compound, source, unit-cell volume [Å³]
"Ba2Nb15O32 (R-3, hexagonal axes, 147 atoms per cell, single crystal, single-crystal X-ray diffraction)", lab-measured, 1860
"Li3PO4 (Pnma, 32 atoms per cell, diffraction)", lab-measured, 314.6
"Sc3SnB (Pm-3m, Z = 1, diffraction)", lab-measured, 95.51
"Mo6S6I2 (R-3, hexagonal axes, 42 atoms per cell)", lab-measured, 840.2
"Cu2GeSe3 (Imm2, Z = 2, polycrystal, 295 K, powder X-ray diffraction)", lab-measured, 257.1
"Eu2Mo5O18 (Pbcn, Z = 4, 296 K, diffraction)", lab-measured, 1709
"Ti4O5 (tetragonal, I4/m, 18 atoms per cell, phase stable below 720 C, X-ray diffraction)", lab-measured, 182.8
"C10H6NO4 (P-1, 42 atoms per cell, 296 K, diffraction)", lab-measured, 436
"Sc6ReO12 (R-3, hexagonal axes, Z = 3, single crystal, single-crystal X-ray diffraction)", lab-measured, 645.9
"Dy(CrGe)6 (P6/mmm, 13 atoms per cell, neutron diffraction)", lab-measured, 190.8
"NaZr2AgF11 (P-1, Z = 1, diffraction)", lab-measured, 224.8
"ZnH8C6N2Cl2O2 (Pc, Z = 2, 296 K, diffraction)", lab-measured, 506.1